Within r²SCAN+rVV10, MnTe$_{4}$Zn$_{3}$ (P-43m) is found to have an electron band mass of 0.99 m_0.
Cl$_{12}$FeMg$_{5}$ (C2/m) was studied in r²SCAN+U+rVV10, where its electron band mass equals 11.00 m_0.
GdInSeTe (R3m) was studied in r²SCAN+rVV10, where its electron band mass equals 1.10 m_0.
AlGe$_{3}$La$_{9}$S$_{21}$ (R3) was studied in r2SCAN meta-GGA, where its electron band mass equals 1.10 m_0.
C$_{12}$H$_{10}$Li$_{2}$O$_{6}$ (C2/c) was studied in r²SCAN+rVV10, where its electron band mass equals 2.90 m_0.
Within r²SCAN+rVV10, Ba$_{2}$FeS$_{3}$ (Pnma) is found to have an electron band mass of 23.00 m_0.
chalcopyrite GaInP$_{2}$ was studied in r2SCAN meta-GGA, where its electron band mass equals 0.11 m_0. As measured, GaInP2 (alloy, F-43m) has an electron mass of 0.092 m_e (film, optically detected cyclotron resonance).
Within r2SCAN meta-GGA, GaOPSr (P6$_{3}$mc) is found to have an electron band mass of 0.31 m_0.
C3H7CdNO6 (Pna21) was studied in r²SCAN+rVV10, where its electron band mass equals 16.00 m_0.
Within r2SCAN meta-GGA, As$_{3}$Be$_{2}$PSn$_{2}$ (C2) is found to have an electron band mass of 0.34 m_0.
Cd4SeSTe2 (I-4) was studied in DFT (PBEsol), where its electron band mass equals 0.06 m_0.
CeGdCl$_{3}$ (C2/m, no. 12) was studied in r²SCAN+U, where its electron band mass equals 28.00 m_0.